SnHgCs$_{2}$ (P1) | DFT (r2SCAN) | density 5.03 g/cm³ | energy above competing phases 32 meV/atom | cohesive energy 1.59 eV/atom
tetragonal Pb$_{2}$CsCl$_{5}$ | r2SCAN+rVV10 | density 5.08 g/cm³ | energy above competing phases -20 meV/atom | cohesive energy 3.40 eV/atom
Mo$_{2}$N (P6$_{3}$/mmc) | DFT (PBEsol) | density 9.56 g/cm³ | states at Fermi level 0.84 per eV per atom; vs measured: Mo2N (phase not stated): density = 9.46 g/cm³
InKAt$_{4}$ (Pnna) | DFT (r2SCAN) | density 5.60 g/cm³ | energy above competing phases -33 meV/atom
SiP$_{2}$ (P$\bar{4}$2m) | r2SCAN+rVV10 | density 2.74 g/cm³ | energy above competing phases 135 meV/atom | cohesive energy 4.01 eV/atom | states at Fermi level 0.22 per eV per atom
Mn3TiO2N2 (Pmn21) | r2SCAN+rVV10 | density 4.57 g/cm³ | energy above competing phases 93 meV/atom | cohesive energy 5.42 eV/atom
TcN (R3m) | DFT (r2SCAN) | density 8.37 g/cm³ | energy above competing phases 75 meV/atom | cohesive energy 5.61 eV/atom | states at Fermi level 0.52 per eV per atom
PbIn$_{2}$Ni$_{3}$ (P6/mmm) | r2SCAN+rVV10 | density 9.84 g/cm³ | energy above competing phases 17 meV/atom | cohesive energy 3.98 eV/atom | states at Fermi level 0.62 per eV per atom
ordered K$_{0.25}$Na$_{0.75}$Br (Pm$\bar{3}$m) | DFT (PBEsol) | density 3.092 g/cm³ | mean distance to the nearest neighbour 3.062 Å | lattice constant a 6.124 Å | mean distance from Na to its 6 nearest neighbours 3.062 Å | mean distance from K to its 6 nearest neighbours 3.062 Å
NbFeP (Pnma) | DFT (r2SCAN) | density 7.91 g/cm³ | cohesive energy 5.61 eV/atom | states at Fermi level 0.257 per eV per atom
BiAsO4 (I41/a) | DFT (r2SCAN) | density 7.61 g/cm³ | energy above competing phases -136 meV/atom | cohesive energy 4.18 eV/atom; vs measured: density = 7.64 g/cm³ (tetrarooseveltite, scheelite type, from X-ray cell)
ZrMg$_{3}$ (P$\bar{3}$m1) | DFT (r2SCAN) | density 2.97 g/cm³ | energy above competing phases 27 meV/atom | cohesive energy 2.69 eV/atom | states at Fermi level 0.48 per eV per atom
CdCr2Te4 (Fd-3m) | DFT (PBE) | density 6.03 g/cm³ | energy above competing phases 10 meV/atom | cohesive energy 2.93 eV/atom | states at Fermi level 0.05 per eV per atom
Mn$_{3}$Ba$_{4}$O$_{10}$ (Cmce) | DFT (r2SCAN) | density 6.11 g/cm³ | energy above competing phases -10 meV/atom | cohesive energy 5.39 eV/atom
Y3MgH4 (P4/mmm) | DFT (PBE) | density 3.88 g/cm³ | energy above competing phases 18 meV/atom | cohesive energy 3.43 eV/atom | states at Fermi level 0.42 per eV per atom
Al$_{5}$Li$_{3}$ (Cmmm) | DFT (r2SCAN) | density 2.01 g/cm³ | energy above competing phases 50 meV/atom | cohesive energy 2.93 eV/atom | states at Fermi level 0.30 per eV per atom
MoLiO$_{2}$ (R$\bar{3}$m) | r2SCAN+U | density 5.53 g/cm³ | energy above competing phases -33 meV/atom
CoCs$_{2}$S$_{2}$ (Ibam) | DFT (PBE) | density 4.01 g/cm³ | energy above competing phases 50 meV/atom | cohesive energy 3.30 eV/atom
rutile-type OsO$_{2}$ | DFT (PBEsol) | density 11.69 g/cm³ | mean distance to the nearest neighbour 1.945 Å | lattice constant a 4.455 Å | lattice constant c 3.181 Å | mean distance from the Os site to its 6 nearest neighbours 1.978 Å; vs measured: density = 11.4 g/cm³ (tetragonal, 298 K), a = 4.499, c = 3.186 Å (powder XRD)
Mn$_{3}$B$_{4}$ (Immm) | DFT (PBE) | density 6.21 g/cm³ | energy above competing phases 36 meV/atom | cohesive energy 5.65 eV/atom | states at Fermi level 0.37 per eV per atom; vs measured: density = 5.98 g/cm³ (orthorhombic, theoretical density)
Mn3AlC (Pm-3m) | DFT (PBE) | density 6.17 g/cm³ | cohesive energy 4.78 eV/atom | states at Fermi level 0.69 per eV per atom
FeSrLiF$_{6}$ (P2$_{1}$/c) | r2SCAN+U | density 3.73 g/cm³ | energy above competing phases -3 meV/atom
Al$_{5}$Fe$_{11}$W$_{4}$ (I4/m) | DFT (r2SCAN) | density 9.67 g/cm³ | cohesive energy 5.14 eV/atom | states at Fermi level 0.65 per eV per atom
CoS$_{2}$ (Pa$\bar{3}$) | r2SCAN+rVV10 | density 4.90 g/cm³ | energy above competing phases -39 meV/atom | cohesive energy 4.22 eV/atom | states at Fermi level 0.32 per eV per atom; vs measured: density = 4.82 g/cm³ (cattierite, from X-ray cell)
TcNaH$_{8}$ (Amm2) | DFT (r2SCAN) | density 2.44 g/cm³ | cohesive energy 2.64 eV/atom
Ca$_{2}$NF (R$\bar{3}$m) | DFT (r2SCAN) | density 3.07 g/cm³ | energy above competing phases -70 meV/atom | cohesive energy 4.72 eV/atom
ZrSrN$_{2}$ (R$\bar{3}$m), no spin | DFT (r2SCAN) | density 5.89 g/cm³ | cohesive energy 5.83 eV/atom
VIrO$_{4}$ (Cc) | DFT (r2SCAN) | density 8.19 g/cm³ | energy above competing phases 30 meV/atom | cohesive energy 5.63 eV/atom
Co$_{9}$U$_{5}$B$_{4}$ (P6/mmm) | DFT (r2SCAN) | density 12.75 g/cm³ | cohesive energy 5.45 eV/atom | states at Fermi level 0.718 per eV per atom
InFeF$_{6}$ (Imma) | r2SCAN+U | density 3.05 g/cm³ | energy above competing phases 27 meV/atom
TcTi$_{2}$H$_{2}$ (I4/mmm) | DFT (PBEsol) | density 6.50 g/cm³ | states at Fermi level 0.32 per eV per atom
CsGeF$_{3}$ (R3m) | DFT (r2SCAN) | density 4.10 g/cm³ | energy above competing phases 98 meV/atom | cohesive energy 4.06 eV/atom